Computed values

| compound | space group | method | result | experiment |
|---|---|---|---|---|
| C16H16BeN2O3 | No. 2 | r²SCAN+rVV10 shifted to the HSE06 gap | n∞ 1.81; high-frequency dielectric constant 3.28; refractive index at a wavelength of 589 nm 1.89; long-wavelength birefringence 0.312; Δn at 589 nm 0.353; V-number 12 | - |
| TiPaCr2O8 | No. 119 | r²SCAN+U shifted to the HSE06 gap | n∞ 2.40; high-frequency dielectric constant 5.78; refractive index at a wavelength of 589 nm 2.61; long-wavelength birefringence 0.159; Δn at 589 nm 0.196; direct optical absorption onset E_onset at 1 μm⁻¹ 2.60 eV | - |
| ZrIn2I4Cl2 | No. 12 | r²SCAN+rVV10 shifted to the HSE06 gap | n∞ 2.41; high-frequency dielectric constant 5.79; refractive index at a wavelength of 589 nm 2.66; long-wavelength birefringence 0.150; Δn at 589 nm 0.292; direct optical absorption onset E_onset at 1 μm⁻¹ 2.67 eV | - |
| PbTc(PO4)2 | C2/m | r²SCAN shifted to the HSE06 gap | n∞ 1.91; high-frequency dielectric constant 3.66; refractive index at a wavelength of 589 nm 1.96; long-wavelength birefringence 0.057; Δn at 589 nm 0.062; V-number 24 | - |
| Tl3Pb2TaS6 | C2/m | r²SCAN+rVV10 shifted to the HSE06 gap | n∞ 3.33; high-frequency dielectric constant 11.1; refractive index at a wavelength of 589 nm 4.53; long-wavelength birefringence 0.102; Δn at 589 nm 0.449; direct optical absorption onset E_onset at 1 μm⁻¹ 1.80 eV | - |
| BiYRb2O4 | No. 10 | r²SCAN shifted to the HSE06 gap | n∞ 2.06; high-frequency dielectric constant 4.23; refractive index at a wavelength of 589 nm 2.13; long-wavelength birefringence 0.133; Δn at 589 nm 0.142; V-number 20 | - |
| K2CdNpSe4 | P2/m | r²SCAN+rVV10 shifted to the HSE06 gap | n∞ 2.38; high-frequency dielectric constant 5.67; refractive index at a wavelength of 589 nm 2.67; long-wavelength birefringence 0.196; Δn at 589 nm 0.370; direct optical absorption onset E_onset at 1 μm⁻¹ 2.09 eV | - |
| ZrPb3F10 | No. 63 | r²SCAN shifted to the HSE06 gap | n∞ 1.78; high-frequency dielectric constant 3.16; refractive index at a wavelength of 589 nm 1.80; long-wavelength birefringence 0.021; Δn at 589 nm 0.022; V-number 44 | - |
| NbHPo2 | R3m | r²SCAN+rVV10 shifted to the HSE06 gap | n∞ 3.89; high-frequency dielectric constant 15.1; refractive index at a wavelength of 589 nm 4.89; long-wavelength birefringence 0.350; Δn at 589 nm 0.568; direct optical absorption onset E_onset at 1 μm⁻¹ 1.65 eV | - |
| C24H18CuN8O2 | No. 2 | r²SCAN+rVV10 shifted to the HSE06 gap | n∞ 1.88; high-frequency dielectric constant 3.55; refractive index at a wavelength of 589 nm 1.95; long-wavelength birefringence 0.478; Δn at 589 nm 0.551; direct optical absorption onset E_onset at 1 μm⁻¹ 3.26 eV | - |
| K3AgMgCl6 | R-3m | r²SCAN+rVV10 shifted to the HSE06 gap | n∞ 1.62; high-frequency dielectric constant 2.61; refractive index at a wavelength of 589 nm 1.63; long-wavelength birefringence 0.020; Δn at 589 nm 0.021; V-number 47 | - |
| Cs2RhU3O12 | R-3m | r²SCAN shifted to the HSE06 gap | n∞ 2.27; high-frequency dielectric constant 5.17; refractive index at a wavelength of 589 nm 2.30; long-wavelength birefringence 0.217; Δn at 589 nm 0.368; direct optical absorption onset E_onset at 1 μm⁻¹ 1.59 eV | - |
| CrN | No. 63 | r²SCAN shifted to the HSE06 gap | n∞ 3.59; high-frequency dielectric constant 12.9; refractive index at a wavelength of 589 nm 4.22; long-wavelength birefringence 0.647; Δn at 589 nm 1.124; direct optical absorption onset E_onset at 1 μm⁻¹ 2.52 eV | CrN (Fm-3m): refractive index = 2.466 (film, at 564 nm), electronic permittivity = 15 (film, 300 K, far-infrared ellipsometry) |
| Li2Ba2SbP | P-6m2 | r²SCAN+rVV10 shifted to the HSE06 gap | n∞ 2.84; high-frequency dielectric constant 8.05; refractive index at a wavelength of 589 nm 3.80; long-wavelength birefringence 0.175; Δn at 589 nm 0.280; direct optical absorption onset E_onset at 1 μm⁻¹ 1.59 eV | - |
| La2CaO4 | No. 62 | r²SCAN shifted to the HSE06 gap | n∞ 2.00; high-frequency dielectric constant 3.99; refractive index at a wavelength of 589 nm 2.04; long-wavelength birefringence 0.050; Δn at 589 nm 0.053; V-number 36 | - |
| CsAsS | C2/m | r²SCAN+rVV10 shifted to the HSE06 gap | n∞ 2.52; high-frequency dielectric constant 6.33; refractive index at a wavelength of 589 nm 2.31; long-wavelength birefringence 0.618; Δn at 589 nm 0.496; direct optical absorption onset E_onset at 1 μm⁻¹ 1.22 eV | - |
| Cs2Ge4O7 | No. 164 | r²SCAN shifted to the HSE06 gap | n∞ 1.80; high-frequency dielectric constant 3.24; refractive index at a wavelength of 589 nm 1.84; long-wavelength birefringence 0.044; Δn at 589 nm 0.053; V-number 27 | - |
| NpBrCl4 | No. 2 | r²SCAN+rVV10 shifted to the HSE06 gap | n∞ 2.09; high-frequency dielectric constant 4.37; refractive index at a wavelength of 589 nm 2.42; long-wavelength birefringence 0.153; Δn at 589 nm 0.465; direct optical absorption onset E_onset at 1 μm⁻¹ 1.85 eV | - |
| Pt2As2O7 | No. 227 | r²SCAN shifted to the HSE06 gap | n∞ 2.94; high-frequency dielectric constant 8.63; refractive index at a wavelength of 589 nm 3.27; direct optical absorption onset E_onset at 1 μm⁻¹ 2.28 eV; calculated offset of the absorption onset above the band gap 0.18 eV; direct optical absorption onset E_onset at 10 μm⁻¹ 2.44 eV | - |
| Fr2PaF6 | P-3m1 | r²SCAN shifted to the HSE06 gap | n∞ 1.56; high-frequency dielectric constant 2.42; refractive index at a wavelength of 589 nm 1.57; long-wavelength birefringence 0.019; Δn at 589 nm 0.018; V-number 60 | - |
| V6NaO11 | No. 36 | r²SCAN+U shifted to the HSE06 gap | n∞ 2.85; high-frequency dielectric constant 8.14; refractive index at a wavelength of 589 nm 2.82; long-wavelength birefringence 0.497; Δn at 589 nm 0.204; direct optical absorption onset E_onset at 1 μm⁻¹ 1.45 eV | - |
| Sr4AsBr5 | No. 12 | r²SCAN+rVV10 shifted to the HSE06 gap | n∞ 1.94; high-frequency dielectric constant 3.76; refractive index at a wavelength of 589 nm 2.04; long-wavelength birefringence 0.040; Δn at 589 nm 0.085; direct optical absorption onset E_onset at 1 μm⁻¹ 2.63 eV | - |
| Pu3CeK4O12 | No. 2 | r²SCAN shifted to the HSE06 gap | n∞ 2.17; high-frequency dielectric constant 4.73; refractive index at a wavelength of 589 nm 2.32; long-wavelength birefringence 0.086; Δn at 589 nm 0.183; direct optical absorption onset E_onset at 1 μm⁻¹ 2.63 eV | - |
| Zn2B2O5 | No. 2 | r²SCAN shifted to the HSE06 gap | n∞ 1.74; high-frequency dielectric constant 3.03; refractive index at a wavelength of 589 nm 1.76; long-wavelength birefringence 0.077; Δn at 589 nm 0.080; V-number 65 | - |